Calculated properties

## Ca1 Cu3 Ir1 Mg1 (space group R3m, No. 160)
DFT (r2SCAN) results
atomic volume: 15.6 A^3/atom

## Cu1 O6 Se2 Sr1 (space group C2/c, No. 15)
DFT (r2SCAN) results
atomic volume: 15.3 A^3/atom
expt.: volume 15.26 Å³/atom (diffraction)

## non-crystalline TiO$_2$-HfO$_2$-Ta$_2$O$_5$ (28.4 mol% HfO$_2$ and 9.3 mol% Ta$_2$O$_5$, balance TiO$_2$)
r2SCAN+rVV10 results
remark: a learned potential made the glass; this method failed its lab check; its conductivities tend to be low
κ at 300 K in the Allen-Feldman model: 0.919 W/m-K
α(300 K): 0.356 mm²/s

## Ca1 Cu1 Sb2 (space group P4/nmm, No. 129)
DFT (r2SCAN) results
Fermi-level density of states g(E$_F$) in the presence of SOC: 0.41 per eV per atom

## ordered Ba$_{0.9}$Sr$_{0.1}$TiO$_3$ (space group P4, No. 75)
PBE0 results
ion-clamped dielectric constant: 4.90

## F13 Hf2 Na5 (space group C2/m, No. 12), Hf$_{Na}$, position 2a, x/a = 0, y/b = 0, z/c = 0
r2SCAN with HSE06 band edges results
triple donor level (+2/+3) above E$_v$: 5.79 eV
triple donor level (+2/+3) below E$_c$: 3.23 eV
double donor level (+1/+2) above E$_v$: 6.57 eV
double donor level (+1/+2) below E$_c$: 2.45 eV
donor level (0/+1) above E$_v$: 7.13 eV
donor level (0/+1) below E$_c$: 1.89 eV

## ScCu4Zn (space group F-43m)
DFT (r2SCAN) results
average atomic basin volume of scandium from Bader analysis: 10.8 Å³
average atomic basin volume of copper from Bader analysis: 13.7 Å³
average atomic basin volume of zinc from Bader analysis: 15.3 Å³

## Ga1 I2 (space group C2/m, No. 12)
hybrid DFT (HSE06) results
calculated minimum direct energy gap: 2.49 eV
calculated band gap with SOC: 2.23 eV
calculated SOC-corrected minimum direct gap: 2.36 eV